DFT results

La2CoCuAg (P21/m) by r2SCAN => V/N 23.7 A^3/atom
monoclinic WNi2Pd2 (Cm) by PBEsol => V/N 13.0 A^3/atom
Zn4Si8O17(BO3)2 (C2) by r2SCAN => V/N 14.3 A^3/atom
cubic BaSrHfNbO6 (F-43m) by MACE-MPA-0 (machine-learned potential) => V/N 14.3 A^3/atom
Ba3Pd4Bi2As2 (P-3m1) by r²SCAN+rVV10 => V/N 27.2 A^3/atom
triclinic C6H11NO5 (P1) by r²SCAN+D3(BJ) => V/N 7.9 A^3/atom; vs lab value: volume 8.15 Å³/atom (150 K, diffraction)
orthorhombic CsLu7Se11 (Cmce) by HSE06+D3 => V/N 27.3 A^3/atom; vs lab value: volume 28.19 Å³/atom (293 K, diffraction)
tetragonal Cs2K2OBr2 (I4/mmm) by r²SCAN+rVV10 => V/N 34.5 A^3/atom
tetragonal Mg2SeTe (I-42d) by BEEF-vdW => V/N 30.8 A^3/atom
Li4Ir2ZnGe (P-4m2) by r2SCAN => V/N 13.0 A^3/atom
orthorhombic BeSiAsP (I212121) by r2SCAN => V/N 17.8 A^3/atom
ScPd2Au (P4/mmm) by r²SCAN+rVV10 => V/N 16.0 A^3/atom